DFT results

Crystal  Symmetry  System  Functional  Remark  Result  measured
InNbO3  R-3, #148  p-type carriers  HSE06 with spin–orbit coupling  -  Seebeck coefficient S at T = 300 K and doping concentration 1e+18 cm⁻³ 411 μV K⁻¹; Seebeck coefficient S at T = 300 K and doping concentration 1e+19 cm⁻³ 220 μV K⁻¹; Seebeck coefficient S at T = 300 K and doping concentration 1e+20 cm⁻³ 73 μV K⁻¹  -
HfRh6Al5  Cmmm, #65  -  r2SCAN meta-GGA  -  N(EF) including spin-orbit coupling 0.30 per eV per atom; cohesive energy with SOC 5.74 eV per atom  -
Zr4AlGe  P4/mcc, #124  -  r2SCAN meta-GGA  -  incompressibility 114 GPa  -
chalcopyrite LiInTe2  -  -  r2SCAN+rVV10 and r2SCAN  -  electron–LO-phonon coupling constant αe 0.570; conduction-band polaron binding energy 13 meV; electron polaron effective mass 0.27 m0; Fröhlich polaron coupling constant for holes 0.813; hole polaron stabilization energy 19 meV; hole effective mass including the polaron correction 0.55 m0  -
Mg3TeSe2  Cc, #9  -  r2SCAN+rVV10 and r2SCAN  -  electron–LO-phonon coupling constant αe 0.635; conduction-band polaron binding energy 26 meV; electron polaron effective mass 0.23 m0; average energy of the polar longitudinal-optic modes 40 meV  -
zinc-blende SiGe  F-43m  C on Si's site next to C on Si's site, an ordered alloy  HSE06 hybrid DFT  C_Si–C_Si can rearrange into a lower defect  net magnetic moment of the defect with charge 0 0 μ_B  -
C17H18O  P-1  -  HSE06 hybrid DFT  -  calculated VBM–CBM gap 4.56 eV  -
MnRhCoGe  F-43m, #216  -1% uniaxial deformation along [111]  v2-sregTM  -  DOS within ~0.2 eV of EF 0.254 states/eV per atom; ⟨vF⟩ 6.412 10⁵ m/s; spin polarisation in the vicinity of the Fermi level 95.52 %; highest spin moment of any atom 3.346 μ_B  -
Zr6RhP2  P-62m  -  r2SCAN meta-GGA  -  absorptive part of the interband relative permittivity at 0.5 eV 66; absorptive part of the interband relative permittivity at 0.75 eV 44; absorptive part of the interband relative permittivity at 1 eV 38; absorptive part of the interband relative permittivity at 1.25 eV 35; absorptive part of the interband relative permittivity at 1.5 eV 34; absorptive part of the interband relative permittivity at 2 eV 22  -
Rb2BaSn2O6  I4/mmm, #139  -  r2SCAN meta-GGA  -  total magnetic moment per atom 0.00 μB/atom  -
Fe6CoNi  R-3m  -  r2SCAN meta-GGA  -  plasma frequency 5.83 eV; root-mean-square Fermi velocity 8.18 ×10⁵ m/s; ρ0 × λ 13.6 ×10⁻¹⁶ Ω m²; plasma frequency along the direction where it is lowest 5.74 eV; max. plasma freq. 6.00 eV; figure of merit ρλ along the optimal transport axis 12.4 ×10⁻¹⁶ Ω m²  -
Sr2Ni3PtSn4  P-4m2, #115  -  r2SCAN meta-GGA  -  electronic density of states at the Fermi level N(EF) 0.52 per eV per atom  -
ordered Ba0.5Sr0.5As  P-62m, #189  -  r2SCAN and r2SCAN+rVV10  -  maximum polar LO phonon wavenumber 183 cm^-1  -
GdSi  Pnma, #62  -  DFT (PBE)  -  formation energy from the elements -0.81 eV per atom  -
CrRh2Pt  I-4m2, #119  -  r2SCAN meta-GGA  -  (ρλ)_max (worst transport axis) 9.52 ×10⁻¹⁶ Ω m²  -
Sr2NdRuO6  P21/c  -  HSE06 hybrid DFT  4f levels left out  calculated smallest direct band-gap energy Eg,dir 2.63 eV  -
double perovskite Sr2ErRuO6  -  -  r2SCAN meta-GGA  -  total moment (4f moments not included) 0.00 μB per formula unit  -
rhombohedral ZnPdF6(0001) covered by hexagonal Hf2S(0001)  -  -  r2SCAN+rVV10  this method failed a lab check: work of separation  ideal work of separation (W_sep) 0.396 J m⁻²  -
Cu2CdSiSe2S2  C2, #5  -  r2SCAN meta-GGA  -  elastic tensor component C11 108 GPa; elastic tensor component C12 62.1 GPa; elastic tensor component C13 47.2 GPa; elastic tensor component C22 101 GPa; elastic tensor component C23 64.5 GPa; elastic tensor component C33 111 GPa  -
Li2TiI6  P-31m, #162  -  DFT-LDA  -  calculated lowest direct band-gap energy E_dir 0.830 eV  -
Pb2Zn3S5  R3m, #160  under 6 GPa pressure  PET-OMAD-S (machine-learned potential)  -  atomic volume 21.7 A^3/atom  -
ZnAg  R-3m, #166  -  PET-OMat-S (machine-learned potential)  -  atomic volume 16.4 A^3/atom  ZnAg (Pm-3m): volume 15.72 Å³/atom (diffraction)
LiSr2ReO6  I4/m  -  r2SCAN meta-GGA  -  mean on-site interatomic force constant (IFC) for Li 51 N/m; mean on-site interatomic force constant (IFC) for Sr 95 N/m; mean on-site interatomic force constant (IFC) for Re 747 N/m; mean on-site interatomic force constant (IFC) for O 213 N/m  -
Cs2Hg3Ge2S8  P-1, #2  -  r2SCAN+rVV10  without LO-TO splitting  highest phonon wavenumber at q = 0 (without LO–TO splitting) 392 cm^-1  -